Calculated properties

Q: What does r²SCAN give for Ca<sub>3</sub>Ru<sub>4</sub>Sn<sub>4</sub> (I-43m)?
A: The unscreened plasma energy of free electrons is 2.20 eV, the lowest plasmon is 12.02 eV, the plasmonic quality −ε1/ε2 at 633 nm is 0.07, the sunlight absorbed by an opaque piece is 49 %, the daylight through a 10 nm film is 37 % and the mean interband ε2 from 800 to 2500 nm is 30.

Task: estimate the r²SCAN result for Al<sub>2</sub>Hf<sub>2</sub>Pd (P4/mbm).
Answer: electrons per atom (filled shells, Hf 5d) 3.0, band centre from the Fermi level (filled shells, Hf 5d) -1.91 eV, electrons per atom (filled shells, Pd 4d) 9.2, band centre from the Fermi level (filled shells, Pd 4d) -3.67 eV, electrons per atom (filled shells, Al 3p) 2.3 and band centre from the Fermi level (filled shells, Al 3p) -2.89 eV

Task: estimate the r²SCAN result for Co<sub>2</sub>Fe<sub>3</sub>Ir<sub>4</sub> (C2/m).
Answer: states at Fermi level with spin-orbit coupling 0.75 per eV per atom and cohesive energy with spin-orbit coupling 5.45 eV/atom

Q: What does LDA give for O<sub>4</sub>Os (C2/c)?
A: The volume is 14.0 Å³ per atom.
In experiments on O4Os (C2), the volume is 16.43 Å³/atom (diffraction).

Q: What does rev-vdW-DF2 give for Al<sub>3</sub>Cu<sub>2</sub>Ir (P-3m1)?
A: The density of states within about 0.2 eV of the Fermi level is 0.273 states/eV per atom.

Task: estimate the r²SCAN result for Ag<sub>2</sub>La<sub>2</sub>Sc (P4/mbm).
Answer: permittivity at 633 nm (ε1) -5.0 and permittivity at 633 nm (ε2) 10

Q: What does r²SCAN + SOC give for O<sub>4</sub>ScV<sub>2</sub> (I4<sub>1</sub>/amd)?
A: The orbital moments (spins along c, V) is -0.014 μB and the orbital moments (spins along a, V) is -0.033 μB.

Q: What does HSE06 give for Ag<sub>2</sub>SnTe<sub>4</sub>Zn (I-42m)?
A: The calculated band gap is 0.42 eV.

Q: What does r²SCAN give for ZrIr3 (P63/mmc)?
A: The mean Bader basin volume (Zr) is 11.1 Å³ and the mean Bader basin volume (Ir) is 17.1 Å³.

Q: What does r²SCAN+rVV10 give for As2S5 (C2/c)?
A: The mean electron mass is 1.20 electron masses.

Q: What does r²SCAN give for In<sub>2</sub>Ir<sub>3</sub>Ta (P4/mmm)?
A: The quadrupole coupling size (In) is 79.9 MHz and the highest NQR line (In) is 13.3 MHz.

Task: estimate the r²SCAN result for Cu<sub>2</sub>Mg<sub>4</sub>Ni (R-3m).
Answer: mean Bader charge (Mg) 1.49 e, mean Bader charge (Ni) -1.65 e and mean Bader charge (Cu) -2.16 e

Task: estimate the r²SCAN, by a search for non-collinear orders result for La<sub>2</sub>O<sub>7</sub>Re<sub>2</sub> (Fd-3m).
Answer: net moment with spins free to turn 0.00 μB per formula unit

Q: What does r²SCAN+rVV10 give for AsMnSe<sub>4</sub> (C2/m) (at 300 K)?
A: The median speed (heat carriers along the worst direction) is 1.3 km/s and the median lifetime (heat carriers along the worst direction) is 55 ps.

Q: What does HSE06 give for Cd<sub>2</sub>Hg<sub>2</sub>STe<sub>3</sub> (P1) (-2% uniaxial strain along [001])?
A: The volume is 32.6 Å³ per atom.

Q: What does r²SCAN give for Au<sub>8</sub>PdZn<sub>2</sub> (C2/m)?
A: The interband ε2 (3 eV) is 7.8 and the interband ε2 (5 eV) is 5.1.

Task: estimate the PET-OMat-S (machine-learned potential) result for CoPtSi (P4/nmm).
Answer: volume 12.9 Å³ per atom

Task: estimate the r²SCAN + SOC result for Bi<sub>2</sub>GeSe<sub>4</sub> (R-3m) (remark: The undoped crystal's own electrons and holes change the coefficient by 10 μV/K or more up to 10¹⁹ per cm³ at 600 K and up to 10²⁰ at 900 K, and the second set's often at heavier doping and lower temperature too. Those values hang on the gap, and on giving electrons and holes the same relaxation time. r2SCAN usually makes a gap too narrow. HSE06 gives these bands a gap of 0.33 eV).
Answer: undoped Seebeck coefficient (a, 300 K) -89 μV/K, undoped Seebeck coefficient (a, 600 K) -36 μV/K, undoped Seebeck coefficient (c, 300 K) 122 μV/K, undoped Seebeck coefficient (c, 600 K) 318 μV/K and undoped Seebeck coefficient (c, 900 K) 335 μV/K

Task: estimate the r²SCAN+rVV10 with HSE06 band edges result for cadmium-site thulium in CdMg<sub>2</sub>Se<sub>3</sub> (Cc) (remark: 4f levels left out).
Answer: transition level above valence band (+1/0) 2.84 eV and transition level below conduction band (+1/0) 0.05 eV

Task: estimate the r²SCAN+U result for F<sub>6</sub>FeIn<sub>2</sub>Na (Fm-3m).
Answer: Curie Weiss temperature -5.6 K

Q: What does r²SCAN+rVV10 give for AgBa<sub>4</sub>I<sub>2</sub>In (P2/m)?
A: The magnetisation is 0.021 T and the spin polarisation at Fermi level is 44 %.

Q: What does PBEsol give for Al<sub>2</sub>Co<sub>3</sub>Ga<sub>2</sub> (R-3m)?
A: The elastic constant C33 is 303.5 GPa, the elastic constant C44 is 52.77 GPa, the Poisson's ratio (Hill average) is 0.297, the longitudinal speed of sound in a polycrystal is 6.135 km/s, the transverse speed of sound in a polycrystal is 3.298 km/s and the elastic Debye temperature is 470.9 K.

Q: What does r²SCAN give for CaCo2P2 (P-3m1)?
A: The resistivity times mean free path along worst axis is 25.1 ×10⁻¹⁶ Ω m².

Task: estimate the r²SCAN result for Pt<sub>2</sub>Rh<sub>7</sub> (P-31m).
Answer: shear modulus 146 GPa and Young's modulus 372 GPa